crystal, space group, case, experiment, theory, V/N [Å³/atom]
tetragonal CuGa2MnPt4, "P4/mmm, tetragonal", -, -, DFT-r2SCAN, 14
AlB2-type ZrB2, P6/mmm, +0.5% biaxial strain in the (10-10) plane, unstrained ZrB2 (P6/mmm): volume 10.18 Å³/atom (diffraction), DFT-PBEsol, 10